Compound	Symmetry	System	Method	Computed Eg [eV]	measured
Zn₂AlCr₃S₈	R-3m	-	DFT-HSE06	2.54	-
Zn₂SnO₄	Cmmm	-	TPSS	0.69	-
SrMgCu₂Si₂	P-3m1	constrained to the SrMgPt₂Si₂ lattice	DFT-HSE06	0.00	-
RbKGeS₃	C2/m	-	DFT-HSE06	3.30	-
Zr₅In	Cmmm	(010) face, 13.6 Å thin film	DFT-PBEsol	0.00	-
hexagonal WSi2	P6222	+1% uniaxial strain along [0001]	SCAN	0.32	WSi2 (hexagonal, P6222): band gap = 0.4 eV (film, resistivity vs temperature)
YHSe	P-6m2	start: r²SCAN	GW (G0W0@r2SCAN)	2.74	-
CdIn₂GeAs₄	I-42m	-	DFT-HSE06	0.47	-
MnRhTeO₆	P-31c	-	r2SCAN+U	0.00	-
RbK₂InCl₄	P2/m	-	r2SCAN+rVV10	3.67	-
MgCdHg4Te6	P3m1	-	DFT-HSE06	0.42	-
monoclinic AgCNS	-	+2.25% [100]/[010] shear strain	DFT-r2SCAN	2.73	AgCNS (C2/c): band gap = 3.4 eV (powder, nanostructure, diffuse reflectance)
Li₃NbO₄	P4₁22	-	DFT-r2SCAN	4.32	-
Ca3PBr3	Pm-3m	on the lattice of Ca3AsBr3	DFT-HSE06	2.63	-
PuOBr	P4/nmm	-	DFT-HSE06	2.85	-
Li4CaP2	R-3m	-	GW (G0W0@r2SCAN)	2.26	-